DFT results

## C10H10N2NaO4ReS2 (P-1)
r2SCAN+rVV10 results
sodium electric field gradient (Vzz): 0.77 ×10²¹ V/m²
Na quadrupolar asymmetry parameter ηQ: 0.80
magnitude of the Na quadrupole coupling constant: 1.95 MHz
Na NQR frequency ν_NQR (highest line): 1.07 MHz
rhenium electric field gradient (Vzz): 60.9 ×10²¹ V/m²
Re quadrupolar asymmetry parameter ηQ: 0.12

## Be2Ta3 (No. 127)
DFT-LDA results
volume per atom: 13 Å^3/atom

## CuSrSbOSe2 (No. 11), F substituting for Se, 2e site (0.58, 0.25, 0.71)
HSE results
trap level Et − Ev (+/−): 1.05 eV
trap depth Ec − Et (+/−): 0.81 eV
trap level Et − Ev (−/2−): 1.65 eV
trap depth Ec − Et (−/2−): 0.22 eV
trap level Et − Ev (2−/3−): 1.71 eV
trap depth Ec − Et (2−/3−): 0.15 eV

## HgAg2GeSe2S2 (No. 5)
r2SCAN+rVV10 and r2SCAN results
maximum longitudinal piezoelectric stress coefficient: 0.45 C m⁻²
max. longitudinal piezo coefficient d: 17.9 pC/N
maximum shear piezoelectric response d_shear: 35.2 pC/N
maximum g33 over all directions: 120 mV m/N
largest squared thickness coupling factor: 2.6 %
k²_max (thickness-shear mode): 14.6 %

## LiSrAlN2 (P21/c)
an estimate of Ce³⁺'s light (PBEsol ΔSCF and a learned potential's force constants, scaled to measurement) results
predicted energy of the 5d–4f luminescence of Ce³⁺: 1.85 eV

## Ga9Ir3Ca2 (No. 15)
r²SCAN results
avg. Bader vol. (Ca): 12.9 Å^3
avg. Bader vol. (Ir): 23.3 Å^3
avg. Bader vol. (Ga): 15.5 Å^3

## Nb3C2 (No. 164)
vdW-DF3-opt2 results
density of electronic states g(E) within roughly 0.2 eV on either side of the Fermi level: 0.573 states/eV per atom

## InMo4O6 (P4/mbm)
r2SCAN+U results
largest site-resolved magnetic moment: 1.33 μB
spontaneous magnetization: 0.00 T
absolute DOS spin polarization at EF: 0.00 %

## ZnCuSr2N (No. 123)
DFT-LDA results
volume per atom: 20 Å^3/atom

## Ca2CuSi3 (Fmmm)
r²SCAN results
R(450 nm): 43 %
R(550 nm): 42 %
R(633 nm): 41 %
R(650 nm): 40 %

## DyPmK2S4 (No. 10)
r2SCAN+rVV10 results
average electron effective mass: 0.59 m0

## zirconium disulfide (No. 186)
HISS results
calculated smallest direct gap: 3.012 eV

## columbite titanium dioxide, -1.5% biaxial strain in (001), no Poisson relaxation
GGA-PBEsol results
E_strained − E_unstrained: 7.356 meV/atom
half-trace of the in-plane stress tensor (compression negative): -8.031 GPa

## Ag2CrF5 (Immm)
r2SCAN+U and HSE06 results
static εr: 7

## MgHf4TiNi6 (Imm2), +0.5% biaxial strain in the (001) plane
vdW-DF2 results
density of electronic states g(E) within roughly 0.4 eV on either side of the Fermi level: 0.819 states/eV per atom

## Sc4C3 (No. 220), Li interstitial, defect formation energy minimized over growth conditions
r2SCAN with HSE06 band edges results
E_f(q = +1, EF = E_VBM): 2.59 eV
E_f(q = 0, EF = E_VBM): 3.60 eV
E_f(q = -1, EF = E_VBM): 5.38 eV